When monoclinic Br₈CrCs₃Tl₃ (C2/m, no. 12) is calculated with HSE06, the calculated direct gap E_g^dir is 2.99 eV and the calculated band gap including spin-orbit coupling is 2.91 eV.
When trigonal Br₂Mn (P3̄m1, no. 164) is calculated with r2SCAN0, the calculated direct gap E_g^dir is 6.05 eV. Experiment gives Br2Mn (P-3m1) a band gap of 4.4 eV (film, 1 layer, 1.7 K, scanning tunnelling spectroscopy).
When triclinic AsCaO₃ (P1, no. 1) is calculated with HSE06, the calculated direct gap E_g^dir is 4.30 eV and the calculated band gap including spin-orbit coupling is 4.26 eV.
We ran HSE06 on trigonal BaF₆IrLi (P312, no. 149) and found that its calculated direct gap E_g^dir is 4.70 eV, its calculated band gap including spin-orbit coupling is 4.35 eV and its calculated E_g^dir (with SOC) is 4.35 eV.
When NaCu3VS4 (P-43m) is calculated with HSE06, the calculated direct gap E_g^dir is 1.43 eV.
We ran r2SCAN+rVV10 on triclinic C₃H₁₆Cd₂N₂O₁₄S₃ (P1̄, no. 2) and found that its calculated direct gap E_g^dir is 4.97 eV.
When cubic AsCoTe (P2₁3, no. 198) is calculated with HSE06, the calculated direct gap E_g^dir is 1.17 eV, the calculated band gap including spin-orbit coupling is 0.98 eV and the calculated E_g^dir (with SOC) is 1.15 eV.
We ran HSE06 on rhombohedral CaO₃Sn (R3̄c, no. 167) and found that its calculated direct gap E_g^dir is 4.19 eV, its calculated band gap including spin-orbit coupling is 4.09 eV and its calculated E_g^dir (with SOC) is 4.19 eV. In the lab, CaO3Sn (orthorhombic perovskite) shows a band gap of 4.4 eV.
We ran HSE06 on monoclinic Cl₂H₂Mn (C2/m, no. 12) and found that its calculated direct gap E_g^dir is 5.74 eV.
When triclinic K₂O₉Si₄ (P1̄, no. 2) is calculated with HSE06, the calculated direct gap E_g^dir is 6.36 eV and the calculated band gap including spin-orbit coupling is 6.27 eV.
When triclinic BaMg₃N₄Ti (P1̄, no. 2) is calculated with HSE06, the calculated direct gap E_g^dir is 2.82 eV.
When tetragonal Ag₂BeSiTe₄ (I4̄, no. 82) is calculated with r2SCANh, the calculated direct gap E_g^dir is 1.95 eV, the calculated band gap including spin-orbit coupling is 1.63 eV, the D_calc is 5.66 g/cm3 and the decomposition energy (negative if stable) is -3 meV/atom.